{"compound": "O12Sb6W", "space_group": "R-3", "method": "PET-OMat-S (machine-learned potential)", "B0 [GPa]": 13}
{"compound": "Au4O5W", "space_group": "I-4", "method": "r²SCAN+U", "B0 [GPa]": 18}
{"compound": "Au4Zr", "space_group": "Pnma", "method": "r²SCAN", "B0 [GPa]": 157}
{"compound": "rock-salt SnSe", "space_group": "Fm-3m", "system": "started as rocksalt", "method": "DFT-LDA", "B0 [GPa]": 60, "experimental value": "SnSe (alpha-SnSe, GeS type, orthorhombic Pnma): bulk modulus = 31.1 GPa (synchrotron powder XRD in DAC)"}